First-principles data

formula	symmetry	system	experiment	theory	remark	result
BaY2NiO5	Immm	-	-	r2SCAN+U	-	shear modulus 76.3 GPa; Young's modulus 195 GPa; Poisson ratio 0.27; density 6.11 g/cm³; hydrostatic bulk modulus 144 GPa; universal anisotropy index 0.63
ordered Ge3Sn0.5Si1.5C3	Pm, no. 6	-1% isotropic strain within the (001) plane	-	r2SCAN meta-GGA	-	volume 13.9 Å³ per atom
C12H20N2O2	C2/c, no. 15	-	-	r2SCAN+rVV10	-	magnetisation 0.083 T
AgNiPt4	P4/mmm, no. 123	-	-	DFT-LDA	doubtful: it includes the strain energy of another functional's geometry	energy of formation -0.01 eV per atom
Y8Zn2Ga	C2/m	-	-	r2SCAN meta-GGA	-	field gradient Vzz (Zn) -4.18 ×10²¹ V/m²; field gradient's asymmetry (Zn) 0.54; quadrupole coupling size (Zn) 12.3 MHz; highest NQR line (Zn) 3.52 MHz; field gradient Vzz (Ga) 2.48 ×10²¹ V/m²; field gradient's asymmetry (Ga) 0.22
In8Ag	I4/mmm, no. 139	(100) face, thickness t = 19.6 Å	-	HSE06 hybrid DFT	-	calculated band gap 0.00 eV
FeTi2	I4/mmm, no. 139	-	-	PET-OMat-S (machine-learned potential)	-	energy of formation -0.25 eV per atom
C17H13FN2OS	P-1, no. 2	-	-	r2SCAN+rVV10	-	electron mass (at 5° from [1−10]) 1.0 m_e; electron mass (at 22° from a) 15 m_e
Y2MgPd2	Immm	-	-	r2SCAN meta-GGA	-	volume 21.9 Å³ per atom
TiHfN2O	I4mm, no. 107	-1.6% isotropic strain within the (110) plane	-	BLYP+U	-	lowest optical phonon at the zone centre (negative if imaginary) 168.6 cm⁻¹; mean electronic relative permittivity 6.568; long-wavelength refractive index (mean over directions) 2.563
beta-CrAsO4	-	Cr 2p core electrons, reference: chromium, in space group 229	-	r2SCAN meta-GGA	-	initial state part of the shift -1.03 eV
Bi12SnO20	I23	electrons	-	r2SCAN+SOC	-	Seebeck coefficient at 900 K (doping 1e+18 per cm³) -681 μV/K; Seebeck coefficient at 900 K (doping 1e+19 per cm³) -483 μV/K; Seebeck coefficient at 900 K (doping 1e+20 per cm³) -287 μV/K; Seebeck coefficient at 900 K (doping 1e+21 per cm³) -107 μV/K
MnTlCl3	Pnma, no. 62	-	-	r2SCAN+U+rVV10	-	mean Bader basin volume (Tl) 28.4 Å³; mean Bader basin volume (Mn) 11.4 Å³; mean Bader basin volume (Cl) 27.8 Å³
tetragonal Zn3P2	-	-	-	r2SCAN meta-GGA	-	hole mass (in the ab plane) 0.43 m_e; hole mass (along c) 0.42 m_e
AcYO2Se	P4mm, no. 99	-	-	r2SCAN meta-GGA	-	vibrational free energy (50 K) 43 meV/atom; vibrational free energy (100 K) 40 meV/atom; vibrational free energy (200 K) 24 meV/atom; vibrational free energy (298 K) -2 meV/atom; vibrational free energy (600 K) -120 meV/atom; vibrational free energy (1000 K) -335 meV/atom
Ag2MnWO6	R3	-	-	PBE0-1/3	-	onset of strong absorption (10 per μm) 4.184 eV; reflectance at 589 nm 16.48 %; refractive index at 589 nm 2.367; extinction coefficient at 589 nm 0.000; refractive index at 193 nm 2.322; extinction coefficient at 193 nm 1.589
Ti2Cr3Pt3	Pmmm	double counting: fixed, bands: r2scan, kelvin: 600	-	r2SCAN+DMFT at 600 K with a fixed double counting, paramagnetic	-	paramagnet's gap by DMFT 0.0 eV; lasting local moment by DMFT 2.65 μB; instantaneous local moment by DMFT 3.147 μB
L12 ScAl3	Pm-3m	electrons	-	HSE06+SOC	-	Seebeck coefficient at 300 K (doping 1e+18 per cm³) 1 μV/K; Seebeck coefficient at 300 K (doping 1e+19 per cm³) 1 μV/K; Seebeck coefficient at 300 K (doping 1e+20 per cm³) 1 μV/K; Seebeck coefficient at 300 K (doping 1e+21 per cm³) 1 μV/K
Mo2Ti3C5	C2/m, no. 12	-	-	PET-OMAD-S (machine-learned potential)	-	elastic Debye temperature 724.2 K
Mo4WSi3	I4/mcm, no. 140	-	-	r2SCAN meta-GGA	-	reflectance (450 nm) 57 %; reflectance (550 nm) 51 %; reflectance (633 nm) 53 %; reflectance (650 nm) 55 %
CoFe4	Fmmm, no. 69	-	-	r2SCAN meta-GGA	-	elastic constant (C11) 260 GPa; elastic constant (C12) 150 GPa; elastic constant (C13) 156 GPa; elastic constant (C22) 316 GPa; elastic constant (C23) 87.2 GPa; elastic constant (C33) 331 GPa
Al2Cu2Pt2TiSc	P-4m2, no. 115	-	-	r2SCAN meta-GGA	-	electrons per atom (filled shells, Sc 3d) 2.0; band centre from the Fermi level (filled shells, Sc 3d) -2.74 eV; electrons per atom (filled shells, Ti 3d) 2.9; band centre from the Fermi level (filled shells, Ti 3d) -2.42 eV; electrons per atom (filled shells, Pt 5d) 9.0; band centre from the Fermi level (filled shells, Pt 5d) -4.24 eV
ordered Ga0.5Al0.5Se0.5S0.5	P3m1, no. 156	-3% isotropic strain within the (0001) plane	-	r2SCAN+D3(BJ)	-	volume 22.1 Å³ per atom
C3H8ClNO2	P21/c, no. 14	-	-	r2SCAN+rVV10	-	energy above hull 162 meV/atom; cohesive energy 4.12 eV/atom; density 1.51 g/cm³
CuZr2Si	P21/m, no. 11	-	-	r2SCAN meta-GGA	-	elastic constant (C11) 268 GPa; elastic constant (C12) 78.6 GPa; elastic constant (C13) 87.7 GPa; elastic constant (C22) 218 GPa; elastic constant (C23) 119 GPa; elastic constant (C33) 193 GPa
FeGeF6	P-1	-	-	r2SCAN+U	-	volume 12.2 Å³ per atom
tantalum (110)/gallium arsenide (110) stack	-	-	-	r2SCAN+rVV10	this method failed a lab check: work of separation	work of separation 2.74 J/m²
In4Mg2ScSr	R-3m, no. 166	-	-	r2SCAN meta-GGA	-	energy of formation -0.35 eV per atom
CuNpO2(TeO3)2	P-1	-	-	r2SCAN+rVV10	-	mean electron mass 4.70 electron masses
Ga7NP3As3	R3m, no. 160	-	-	PET-OMat-S+D3(BJ) (machine-learned potential)	-	lowest optical phonon at the zone centre (negative if imaginary) 36.33 cm⁻¹
orthoenstatite-type MgGeO3	-	-2.25% equibiaxial strain in (001), other strain components zero	unstrained MgGeO3 (Pbca): highest zone-centre phonon 903 cm⁻¹ (powder, micro-Raman spectroscopy)	HSE06 hybrid DFT	without LO-TO splitting	top optical phonon 957 cm⁻¹
Fm-3m Al(111) on Cm B4C(010)	-	-	-	r2SCAN+rVV10 with HSE06 band edges	this method failed a lab check: a barrier's change between two metals on one substrate	electron barrier 1.87 eV; hole barrier 1.92 eV